Experimental results

Researchers measured VS4 (C2/c, 40 atoms per cell, diffraction) and found that its cell volume is 839.8 Å³.

When CaV3O7 (Pnma, 44 atoms per cell, 100 K, diffraction) is measured, the cell volume is 571 Å³.

Researchers measured Ni2MnSb (L2_1, Fm-3m, Z = 4) and found that its cell volume is 216.1 Å³.

When Cd3P2 (P42/nmc, Z = 8, diffraction) is measured, the cell volume is 940 Å³.

Researchers measured Ba2InIrO6 (P-3m1, 30 atoms per cell, diffraction) and found that its cell volume is 436.9 Å³.

When Cu3As (domeykite, cubic, I-43d, Z = 16) is measured, the cell volume is 890 Å³.

Researchers measured KAg2PS4 (I-42m, Z = 2, single crystal, 293 K, single-crystal X-ray diffraction) and found that its cell volume is 355.1 Å³.

Researchers measured Mo3P (α-V3S type, I-42m, 32 atoms per cell) and found that its cell volume is 463 Å³.

Researchers measured K (bcc, Im-3m, 2 atoms per cell, 293 K) and found that its cell volume is 150.7 Å³.

Researchers measured K3CrO8 (I-42m, Z = 2, 173 K, diffraction) and found that its cell volume is 339.4 Å³.

When Ni2InSbO6 (ordered corundum derivative (Ni3TeO6 type), R3, hexagonal axes, 30 atoms per cell, powder, hexagonal setting, quoted from earlier experiment) is measured, the cell volume is 330.2 Å³.

When NbB2 (hexagonal, P6/mmm, Z = 1) is measured, the cell volume is 27.29 Å³.

When Cs2ZrCl6 (Fm-3m, Z = 4, diffraction) is measured, the cell volume is 1127 Å³.

When EuTa2O6 (Pnma, Z = 4, diffraction) is measured, the cell volume is 472.3 Å³.

Researchers measured MgGaAu2 (P63/mmc, Z = 2, 297 K, X-ray diffraction) and found that its cell volume is 143.3 Å³.

Researchers measured TiBr3 (DO5, R-3, hexagonal axes, 24 atoms per cell) and found that its cell volume is 673.7 Å³.